monoclinic Sr₂PtGe₂ in No. 12 by r²SCAN => intensity reflection coefficient at 450 nm 41 %, intensity reflection coefficient at 550 nm 45 %, intensity reflection coefficient at 633 nm 46 %, intensity reflection coefficient at 650 nm 45 %
BiSc(PO4)2 in P-3m1 by r²SCAN => principal component of the electric field gradient at the bismuth site -25.2 ×10²¹ V/m², Bi-site field-gradient asymmetry parameter 0.00, abs(C_Q) for Bi 257 MHz, Bi NQR frequency ν_NQR (highest line) 42.8 MHz, principal component of the electric field gradient at the scandium site -2.99 ×10²¹ V/m², Sc-site field-gradient asymmetry parameter 0.00
delta-Ni₂Al₃, Ni 2p level, reference: NiAl, in space group 221 by r²SCAN => Fermi-level-referenced binding energy (BE) 853.05 eV, core-level shift 0.25 eV, initial-state BE shift 0.13 eV, screening contribution to ΔE_B 0.12 eV
Li3AsO4 in Pmn21, electrons by HSE06 with spin–orbit coupling => S (900 K, doping 1e+18 cm⁻³) -566 μV/K, S (900 K, doping 1e+19 cm⁻³) -369 μV/K, S (900 K, doping 1e+20 cm⁻³) -183 μV/K
tetragonal Fr₂RbH₃ in No. 139 by r2SCAN+rVV10 => energy above the convex hull 11 meV atom⁻¹, ρ_calc 4.82 g cm⁻³, formation energy with SOC -0.236 eV atom⁻¹
monoclinic SrBaO₄ in No. 5, in the unit cell of SrCaO₄ by r²SCAN => mean NN distance 1.773 angstrom, average nearest-neighbor distance at the 8-coordinate Ba site 2.624 angstrom
SrYCuSe3 in P21/m by r2SCAN+rVV10 => m_e* 0.50 m_e
trigonal Ca₂VO₃ in No. 164 by r2SCAN+U and HSE06 => static dielectric constant ε_0 10.8
MgTe in R-3m by HSEsol => calculated E_gap 2.76 eV; vs lab value: MgTe (zincblende, F-43m): band gap 3.4 eV (direct, low temperature)
monoclinic NiCoS₄ in No. 14, double counting: fixed, bands: r2scan, kelvin: 600 by r2SCAN+DMFT at 600 K with a fixed double counting => magnetic-ion contribution to the states at the poorer edge of the DMFT gap (0 if there is no gap or a wide band sets it) 0.00 %
hexagonal germanium monoselenide, evaluated at temperature T = 600 K by r2SCAN+rVV10 => a-axis lattice thermal conductivity 3.6 W/m·K, lattice thermal conductivity along the b axis 3.6 W/m·K, lattice thermal conductivity κ_l in the c direction 0.42 W/m·K
trigonal dimagnesium silicate in No. 164 by r²SCAN (remark: without LO-TO splitting) => highest Γ-point phonon frequency 986 cm⁻¹; vs lab value: Mg2SiO4 (spinel, Fd-3m): highest zone-centre phonon 837 cm⁻¹ (powder, micro-Raman)
orthorhombic Ni₂BC in No. 38, (1+1) SL by r²SCAN => θ_D from the mean sound velocity 456.3 K
monoclinic Ba₂Ti₃Se₈ in No. 12 by r²SCAN => r2SCAN band gap before spin-orbit correction 0.57 eV
hexagonal Rh₆In₂Sn₃B₂ in No. 189 by r²SCAN => Drude plasma energy ħΩ_p 3.53 eV, root-mean-square Fermi velocity 5.15 ×10⁵ m/s, ρ·λ 21.6 ×10⁻¹⁶ Ω m², minimum plasma frequency 3.27 eV, plasma frequency along the direction where it is highest 3.99 eV, product of resistivity and electron mean free path along the most favourable axis 16.7 ×10⁻¹⁶ Ω m²
non-crystalline 77.5SnO₂-15.6Ga₂O₃-6.9ZnO (mol%) by r²SCAN (remark: a learned potential made the glass) => static k value 13.730
rhombohedral NaVSe₂(112̄6) surface in No. 166, Se-terminated, with NaV beneath by r²SCAN => atom-projected moment m of the V atoms closest to the surface 1.29 μB
KLaS2 in R-3m, Ba on K's site, in the growth that favours it most by r2SCAN+rVV10 with HSE06 band edges => formation energy with the Fermi level at midgap -1.04 eV
CsYbCl3 in Pm-3m by HSE => high-frequency dielectric constant 2.82, refr. index 1.68, optical anisotropy Δn 0.000, normal-incidence reflectance below the band gap 0.064, optical polarizability 13.9 Å³ per formula unit
orthorhombic TiCo₅ in No. 65 by r²SCAN => shear modulus G 81.2 GPa, Young's modulus E 214 GPa, Poisson's ratio ν 0.32, ρ_calc 8.31 g cm⁻³, bulk modulus (K) 193 GPa, universal elastic anisotropy index 3.3
orthorhombic BaCuTiS₃ in No. 63 by r²SCAN => shear modulus G 40.8 GPa, Young's modulus E 102 GPa, Poisson's ratio ν 0.25, ρ_calc 4.65 g cm⁻³, bulk modulus (K) 67.9 GPa, universal elastic anisotropy index 0.30
InNi5 in P-62m by SevenNet-0 (machine-learned potential) => formation energy -0.04 eV atom⁻¹
CaNiAl4 in Pmma by r²SCAN => minimum nickel–aluminum bond distance d_min 2.29 angstrom, minimum calcium–nickel bond distance d_min 2.92 angstrom
orthorhombic Al₄SiC₄ in No. 62 by r²SCAN => formation energy -0.20 eV atom⁻¹
defect chalcopyrite zinc selenogallate in No. 82, selenium on the zinc site by r2SCAN with HSE06 band edges => no-phonon line energy for hole trapping by the defect in charge state -1 1.80 eV, relaxation energy E_rel (hole capture, initial charge -1) 0.79 eV, ⟨ħω⟩ (h⁺ capture, initial q = -1) 15 meV, lower bound on the HR factor for hole capture at charge -1 52.7, classical nonradiative hole-trapping barrier (defect charge -1 before capture) 0.32 eV, peak emission energy E_em for hole capture at charge -1 (if radiative) 1.01 eV
alphaII-vanadium oxyphosphate, tungsten atom occupying a vanadium lattice site by r2SCAN+rVV10 with HSE06 band edges (remark: further charges may be stable) => (+/0) charge transition level above the VBM 2.09 eV, (+/0) charge transition level below the CBM 1.01 eV
orthorhombic KGe₃As₃ in No. 62 by r2SCAN+rVV10 => root-mean-square displacement of K along one axis at 0 K 0.070 angstrom, root-mean-square displacement of Ge along one axis at 0 K 0.044 angstrom, root-mean-square displacement of As along one axis at 0 K 0.044 angstrom
monoclinic MgCd₂ZnTe₄ in No. 6, antimony atom occupying a zinc lattice site, substituted fraction x = 1/4 by MACE-MPA-0+D3(BJ) (machine-learned potential) => substitution energy E_sub 1.79 eV
orthorhombic LaMoN₃ in No. 40 by PET-MAD-S 1.6 (machine-learned potential) => average volume per atom 16.2 Å³ per atom
trigonal Cs₃Bi₂I₆Cl₃ in No. 164 by SCAN => average volume per atom 42.9 Å³ per atom
trigonal La₂Pd₆Ga in No. 164 by r²SCAN => C_abs/V of a small sphere in water (400–700 nm) 14 μm²/μm³, C_abs/V of a small sphere in water (700–1350 nm) 5.0 μm²/μm³
triclinic Sb₆O₅F₈ in No. 1 by r2SCAN+rVV10 => 5s-projected electron count per Sb site in the occupied bands 1.6, normalized first moment of the occupied Sb 5s projected density of states about the VBM -5.71 eV, 5p-projected electron count per Sb site in the occupied bands 1.4, normalized first moment of the occupied Sb 5p projected density of states about the VBM -3.65 eV, 2p-projected electron count per O site in the occupied bands 5.0, normalized first moment of the occupied O 2p projected density of states about the VBM -2.99 eV